Computed values

crystal	symmetry	case	experiment	functional	remark	result
Al2Se3	Cc	-	band gap = 3.1 eV, band gap = 3.1 eV (α, monoclinic)	HSE06	-	calculated minimum vertical gap between the valence and conduction bands 3.04 eV; calculated band gap including spin-orbit coupling 3.00 eV
monoclinic lead hexaselenohypodiphosphate (Pb2P2Se6)	#14	-	-	AMSET without the carriers' screening of phonons (r²SCAN's bands fitted to HSE06's, with spin-orbit coupling)	-	AMSET-calculated hole mobility μ_h at 900 K 1 cm2/V·s; AMSET power factor S²σ at optimal hole doping at 900 K 2.6 μW/(cm K²); AMSET thermopower at 900 K for 10¹⁹ cm⁻³ hole doping 577 μV K⁻¹; peak p-type ZT at 900 K with an assumed lattice thermal conductivity 0.22; hole drift mobility along the second-best axis at T = 900 K from AMSET 0.0 cm2/V·s; 1/τ_POP (holes, pure crystal, 900 K) 954.8 per ps
Ti6In2O	C2/m	(001) surface, ending in half a plane of O over Ti3In	-	r2SCAN	-	surface energy σ 1.57 J m⁻²
Te2Se	Pnnm	-	-	HSE06	-	calculated minimum vertical gap between the valence and conduction bands 0.61 eV; calculated band gap including spin-orbit coupling 0.36 eV; calculated minimum direct band gap with spin-orbit coupling 0.36 eV
rhombohedral yttrium oxyfluoride	#166	vacancy-mediated Ti diffusion on the Y sublattice, 2- charge state	-	HSE06	In r2SCAN the search met a form with two or more host atoms on other elements' sites, 2.3 eV under the path's top; The lowest form's or the saddle's largest moves, in the smaller cell and then in HSE06, add up to over 0.8 Å, so HSE06's value is less sure	barrier to migration along the (0 0 1) plane 3.25 eV
triclinic Y2Cu(SO4)2(TeO3)2	#2	-	-	r²SCAN shifted to the HSE06 gap	-	refractive index at 34° from [001] at a wavelength of 589 nm 1.74; refractive index n at 56° from [010] (λ = 589 nm) 1.81; principal refractive index at 589 nm (8° from a) 1.83
monoclinic Hf3Pd2Cu2As4	#6	-	-	r2SCAN	-	ρλ along the worst axis 36.5 ×10⁻¹⁶ Ω m²
rhombohedral LiRhO2(0001)/orthorhombic tantalum(V) nitride (001) interface	-	-	-	r²SCAN+rVV10	-	separation work 2.09 J m⁻²; d_min (film–substrate) 1.89 Å; interfacial dipole -2.48 eV
tetragonal La3Ru8P8	#123	-	-	r2SCAN	-	ρλ along the worst axis 37.2 ×10⁻¹⁶ Ω m²
rhombohedral Tl3PaU3S8	#166	-	-	r²SCAN+rVV10	-	Pa spin moment magnitude (with SOC) 0.87 μB; U spin moment magnitude (with SOC) 2.36 μB; net μ_spin (SOC) 9.56 μB per formula unit
amorphous As17Ge14Se57Te12	-	-	-	r²SCAN+rVV10	a learned potential made the glass; this method failed its lab check; its conductivities tend to be low	Allen–Feldman κ at 600 K 0.142 W/m·K
trigonal V2MoSe4S2	#156	-	-	r²SCAN+U+rVV10	has imaginary modes; without LO-TO splitting	top zone-centre optical mode 454 cm-1